With r2SCAN+rVV10, we obtain for Ca1 Sc2 Se4 (space group P2/m, #10) an electron mass parallel to the b-axis of 0.33 m_e, a conduction-band effective mass along the [101] axis of 0.40 m_e and an electron effective mass at 2° from [10−1] of 4.0 m_e. With r2SCAN shifted to the HSE06 gap, we obtain for C3 Mn1 N3 Na1 (space group R-3, #148) a zero-frequency electronic refractive index of 1.93, an ε_inf of 3.73, an index of refraction at 589 nm of 2.28, a birefringence Δn at long wavelengths of 0.244, a birefringence value (Δn) at λ = 589 nm of 0.645 and an E_onset (direct absorption, α = 1/μm) of 2.15 eV. Calculations on Rh7 Sb6 Tb4 (space group Im-3m, #229) with r2SCAN meta-GGA yield a real part of the relative permittivity at 633 nm of -0.78 and an imaginary dielectric function ε2(633 nm) of 20. Calculations on Al1 Ni1 Ta1 (space group Imma, #74) with r2SCAN meta-GGA yield a bare intraband plasma frequency ħω_p of 3.28 eV, a minimum unscreened plasma energy over polarizations of 3.11 eV, a position of the lowest plasmon resonance of 20.03 eV, a −ε′/ε″ (633 nm) of 0.10, a solar-weighted absorptance of an optically thick sample of 42 % and a VLT (10 nm film) of 24 %. With r2SCAN+rVV10, we obtain for Cd2 Cl8 Pu1 Rb1 (space group P-1, #2) an abs(m_spin) on Pu (SOC) of 4.54 μB and a total spin magnetic moment with spin-orbit coupling of 4.85 μB per formula unit. With HSE06 hybrid DFT, we obtain for C19H16ClNO3 (space group P21) a theoretical smallest direct band-gap energy Eg,dir of 3.23 eV and a theoretical band-gap energy (incl. SOC) of 3.15 eV. Calculations on Al2 As2 Ca1 O7 (space group R32, #155) (300 K) with r2SCAN meta-GGA yield an intragranular κ_lat along the a axis (grain size 100 nm) of 4.7 W/m·K, an intragranular κ_lat along the b axis (grain size 100 nm) of 4.7 W/m·K and an intragranular κ_lat along the c axis (grain size 100 nm) of 3.4 W/m·K. With r2SCAN meta-GGA, we obtain for Ga3 Zn2 (space group P-3m1, #164) an optical absorption per unit volume of a small spherical particle in water between 400 and 700 nm of 5.4 μm²/μm³ and an optical absorption per unit volume of a small spherical particle in water between 700 and 1350 nm of 1.3 μm²/μm³. With r2SCAN meta-GGA, we obtain for Hf1 Si2 Ta3 (space group Fmm2, #42) a density of 13.04 g/cc, an energy above the lowest-energy combination of other phases of 34 meV per atom, a cohesive energy per atom of 7.22 eV/atom and a DOS(EF) of 0.54 per eV per atom. Calculations on In1 S1 Si1 Te2 (space group C2, #5) (external pressure of 0.5 GPa) with HSE06+D3(BJ) yield a wavenumber of the lowest-lying optical phonon at the Brillouin zone centre (negative if imaginary) of 36.49 cm⁻¹. With r2SCAN meta-GGA, we obtain for Cs1 Nb2 Nd1 O7 (space group P4/mmm, #123) an average volume per atom of 15.6 A^3/atom. When Cs1 Nb2 Nd1 O7 (Pmc21) is measured, the volume is 15.13 Å³/atom (diffraction). With r2SCAN meta-GGA, we obtain for ErCo3Ga2 (space group P6/mmm) a B0 of 137 GPa. With r2SCAN meta-GGA, we obtain for ZnInPS (space group R3m) a Frohlich constant for electrons of 0.347, a polaron binding energy for electrons of 13 meV, an electron polaron mass of 0.16 m_e, a Fröhlich coupling constant α for holes of 0.625, a binding energy of the hole polaron of 24 meV and a polaron mass for holes of 0.55 m_e. With r2SCAN meta-GGA, we obtain for B6 Ba3 F2 O11 (space group P21, #4) (remark: signs depend on the cell's orientation) a piezoelectric stress coefficient e14 of 0.07 C m⁻², a piezoelectric stress coefficient e16 of -0.21 C m⁻², a piezoelectric stress coefficient e21 of 0.05 C m⁻², a piezoelectric stress coefficient e22 of 0.02 C m⁻², a piezoelectric stress coefficient e23 of -0.16 C m⁻² and a piezoelectric stress coefficient e25 of -0.04 C m⁻². Calculations on Ge1 La1 Mo1 N1 (space group P4/nmm, #129) with TM yield an average volume per atom of 17.5 A^3/atom. Calculations on I-42d CuAlTe2(110) on Fm-3m Mg2Sn(110) with r2SCAN+rVV10 yield an ideal work of separation of 0.633 J m-2, a minimum distance across the interface d_min of 2.60 Å and an interfacial dipole of 0.312 eV. With HSE06 hybrid DFT, we obtain for Cd4 Hg2 S1 Se4 Te1 (space group Cm, #8) a ΔHf of -0.58 eV/atom. With r2SCAN+rVV10 with HSE06 band edges, we obtain for I41/amd CaCrO4(110) on P-4m2 Si3Ge(210) [diamond structure (310)] a VBO (CaCrO4 relative to Si3Ge) of -3.13 eV and a CBO (CaCrO4 relative to Si3Ge) of -0.394 eV. Calculations on Ag1 Al4 Pt1 Sr2 (space group Amm2, #38) with r2SCAN meta-GGA yield an electric field gradient Vzz at Ag of 5.91 ×10²¹ V/m². Calculations on Mg1 Sc2 Sn2 (space group P4/mbm, #127) with r2SCAN meta-GGA yield a Drude plasma frequency of 2.72 eV, an rms electron group velocity at EF of 4.35 ×10⁵ m/s, a resistivity–mean free path product (ρλ) of 29.9 ×10⁻¹⁶ Ω m², a minimum unscreened plasma frequency of 2.56 eV, a plasma frequency along the direction where it is highest of 3.01 eV and a figure of merit ρλ along the optimal transport axis of 24.3 ×10⁻¹⁶ Ω m². Calculations on P3221 SiO2(10-10) on P42/mnm TiO2(110), fit 3 with r2SCAN+rVV10 yield a minimum distance across the interface d_min of 1.62 Å. Calculations on Pa1 Se4 Sn2 (space group Pbam, #55) with r2SCAN+rVV10 yield a highest spin moment in any atom-centred sphere of 0.97 μB. Calculations on Co1 Ru2 Sb1 (space group Fm-3m, #225) with r2SCAN+SOC yield a D(E) averaged from about 0.2 eV below to about 0.2 eV above EF of 0.882 states/eV per atom, a maximum local spin moment of 1.915 μB and a maximum absolute local orbital moment of 0.096 μB. With r2SCAN+rVV10 shifted to the HSE06 gap, we obtain for SrCa2I6 (space group C2/m) an E_onset (direct absorption, α = 1/μm) of 5.26 eV, a theoretical offset of the absorption onset above the band gap of 0.75 eV, an E_onset (direct absorption, α = 10/μm) of 5.44 eV, an absorption coefficient at 589 nm from direct transitions of 0.00 per μm and an ideal solar cell efficiency η (thickness L = 0.5 μm, direct absorption) of 0.0 %. With the Bethe-Salpeter equation for an X-ray absorption spectrum (on r2SCAN's bands), we obtain for SiOF6 (space group Cm) a σ_abs at the first O K-edge XAS peak (BSE) of 10.13 Mb. With HSE06 hybrid DFT, we obtain for As2 Cs1 P1 Zn4 (space group P4/mmm, #123) a theoretical smallest direct band-gap energy Eg,dir of 0.50 eV, a theoretical band-gap energy (incl. SOC) of 0.42 eV and a theoretical smallest same-k valence-to-conduction gap with SOC of 0.42 eV. Calculations on Mo1 Sc1 (space group P4/nmm, #129) with r2SCAN meta-GGA yield a B0 of 100 GPa. Calculations on Gd1 Nb2 O6 (space group P-1, #2) with r2SCAN shifted to the HSE06 gap yield a theoretical offset of the absorption onset above the band gap of 0.03 eV, an E_onset (direct absorption, α = 10/μm) of 1.53 eV, an absorption coefficient at 589 nm from direct transitions of 15 per μm and an ideal solar cell efficiency η (thickness L = 0.5 μm, direct absorption) of 30.6 %. With r2SCAN+rVV10, we obtain for Ag1 Ba1 Sc1 Te3 (space group P21/m, #11) a phonon cutoff frequency of 239 cm⁻¹, a maximum ωLO(Γ) of 239 cm⁻¹, an average phonon wavenumber of 106 cm⁻¹, a Debye temperature θD from the average phonon frequency of 203 K, a largest gap in the phonon spectrum of 9 cm⁻¹ and a zero-point vibrational energy of 19.7 meV per atom. Calculations on Zr3NiAgCuAl3 (space group P-6) with DFT (PBEsol) yield a ΔHf of -0.48 eV/atom. With HSE06 hybrid DFT, we obtain for manganese bismuth telluride (space group R-3m, #166) a hole effective mass along the heaviest direction of 0.52 m_e, a valence band DOS mass of 0.49 m_e and an effective density of states for holes at T = 300 K of 8.6e+18 cm⁻³. Calculations on SnSe (space group P-43m) (no spin) with r2SCAN meta-GGA yield a ΔHf of -0.41 eV/atom. Experimentally, SnSe (Pnma) has a formation enthalpy of -88.6 kJ/mol.